Calculated properties

[WC] trigonal MgSnF6 [P312, #149]: atomic volume = 12.7 Å^3/atom
[r2SCAN+rVV10] orthorhombic MgHg2Se2S [Cmc2_1, #36], Na_i defect (remark: may include the filling of a band): binding energy (BE) of one additional Na atom = 0.73 eV, voltage for inserting one sodium atom = 0.73 V
[B3PW91] Ag2SnGeCl6 [R3]: computed E_g^dir = 4.812 eV
[r2SCAN+U+rVV10] Mn3TeO8 [C2/m]: Weiss constant θ = 7.8 K
[r2SCAN+SOC] rhombohedral TiS2 [R-3m, #166] (remark: The undoped crystal's own electrons and holes change the coefficient by 10 μV/K or more up to 10¹⁹ per cm³ at 300 K, up to 10²⁰ at 600 K and up to 10²⁰ at 900 K, and the second set's often at heavier doping and lower temperature too. Those values hang on the gap, and on giving electrons and holes the same relaxation time. r2SCAN usually makes a gap too narrow. HSE06 gives these bands a gap of 0.61 eV): intrinsic Seebeck coefficient along the a axis at 300 K = 147 μV K⁻¹, intrinsic Seebeck coefficient along the a axis at 600 K = 97 μV K⁻¹, intrinsic Seebeck coefficient along the a axis at 900 K = 70 μV K⁻¹, thermopower S (undoped, c direction, 300 K) = -330 μV K⁻¹, thermopower S (undoped, c direction, 600 K) = -236 μV K⁻¹, thermopower S (undoped, c direction, 900 K) = 12 μV K⁻¹
[r2SCAN+rVV10 with HSE06 band edges] cubic CdSe(110) covered by SrBi2O4(100): barrier height for holes going from SrBi2O4 to CdSe = -0.996 eV, barrier height for electrons going from CdSe to SrBi2O4 = 1.15 eV
[r2SCAN+U] orthorhombic Ba2YCr3O7 [Pmmm, #47]: root-mean-square displacement of Ba along one axis at 298 K = 0.073 angstrom, root-mean-square displacement of Y along one axis at 298 K = 0.065 angstrom, root-mean-square displacement of Cr along one axis at 298 K = 0.061 angstrom, root-mean-square displacement of O along one axis at 298 K = 0.079 angstrom
[r²SCAN] RhNiAgIn3 [Amm2]: electronic density of states near the Fermi level (within about 0.2 eV) = 0.409 states/eV per atom
[r2SCAN+rVV10 with HSE06 band edges] orthorhombic Rb2Mg5As4 [Cmcm, #63], O_As defect, site (0, 0.27, 0.1), multiplicity 8, Wyckoff letter f: ZPL (h⁺ capture at q = 0) = 1.46 eV, Franck–Condon shift for hole capture at charge 0 = 0.43 eV, avg. phonon energy (h⁺ capture at q = 0) = 34 meV, lower limit of the Huang-Rhys parameter for hole capture at q = 0 = 12.6, classical barrier for nonradiative hole capture in charge state 0 = 0.62 eV, photoluminescence peak energy for radiative recombination of a valence-band hole with the defect in charge state 0 = 1.03 eV
[HISS] InAl2P2As [P63mc], (10-10) surface, 10.4 Å film: computed E_g^dir = 1.928 eV
[r2SCAN+rVV10] Ir(100)/VIr3(100) interface, lattice match 3: interfacial work of separation = 8.17 J/m2, smallest cross-interface atomic separation = 2.65 angstrom, contact potential difference = 0.445 eV
[r²SCAN] cubic Pu3SnH [Pm-3m, #221]: CIE L* = 77, CIELAB a* = -1, b* coordinate in CIELAB colour space = 11, C*_ab = 11
[r²SCAN] orthorhombic PuRuB2 [Pnma, #62]: μ_0M = 1.00 T, spin polarization P at the Fermi energy = 65 %
[r²SCAN] monoclinic Na2Sc2ZrS6 [C2/m, #12]: VB1–VB2 splitting = 0.00 eV
[r2SCANh] MgFe2P2O8 [P1] (remark: doubtful): computed widest band gap in the vicinity of the Fermi level = 2.242 eV, computed E_gap (HOMO-LUMO) = 2.242 eV
[r²SCAN] monoclinic Sr(SCN)2 [C2/c, #15]: energy above the hull (EAH) = 144 meV/atom, atomisation energy per atom = 5.21 eV/atom, density = 2.52 g/cm3
[r2SCAN+U] monoclinic Ag2TiO3 [C2/c, #15]: atomic volume = 13.4 Å^3/atom [observed: volume = 13.18 Å³/atom (diffraction)]
[r2SCAN+rVV10] tetragonal Ag2CdSnSe4 [I-42m, #121]: energy above the hull (EAH) = 14 meV/atom, atomisation energy per atom = 3.12 eV/atom, density = 5.75 g/cm3, spin-orbit-corrected formation energy per atom = -0.378 eV/atom [observed: Ag2CdSnSe4 (orthorhombic, Cmc21): density = 5.821 g/cm³ (calculated from X-ray lattice parameters), formation enthalpy = -300.8 kJ/mol (298 K, EMF)]
[r²SCAN] tetragonal LaYGe [I4/mmm, #139]: germanium 4s occupation number per atom = 1.4, barycentre of the filled part of the Ge 4s band referenced to the Fermi energy = -8.03 eV, germanium 4p occupation number per atom = 3.2, barycentre of the filled part of the Ge 4p band referenced to the Fermi energy = -1.83 eV
[r²SCAN] monoclinic Ag4In3Sn2 [C2/m, #12]: C_abs/V of a small sphere in water (400–700 nm) = 11 μm²/μm³, C_abs/V of a small sphere in water (700–1350 nm) = 2.4 μm²/μm³
[r2SCAN+SOC] Cu2GeS3 [Imm2] (remark: The undoped crystal's own electrons and holes change the coefficient by 10 μV/K or more up to 10²⁰ per cm³ at 300 K, up to 10²⁰ at 600 K and up to 10²¹ at 900 K, and the second set's often at heavier doping and lower temperature too. Those values, of which some even have their sign reversed, hang on the overlap, and on giving electrons and holes the same relaxation time. r2SCAN can close a real gap. HSE06 gives these bands a gap of 0.65 eV): c-axis electrical conductivity per relaxation time σ/τ of the undoped material at 300 K = 1.8 ×10¹⁸ per Ω m s, c-axis electrical conductivity per relaxation time σ/τ of the undoped material at 600 K = 4.1 ×10¹⁸ per Ω m s, c-axis electrical conductivity per relaxation time σ/τ of the undoped material at 900 K = 6.7 ×10¹⁸ per Ω m s
[CAM-B3LYP] tetragonal Ga2TeSe4 [I4/m, #87], uniaxial [001] strain of +1%: atomic volume = 29.1 Å^3/atom
[HSE06] Li3Cu4SnO8 [C2/m]: computed VBM–CBM gap = 0.00 eV
[r²SCAN] Zr55Cu14Si11B20 glass (remark: a learned potential made the glass): density = 6.241 g/cm3, formation energy = -0.329 eV/atom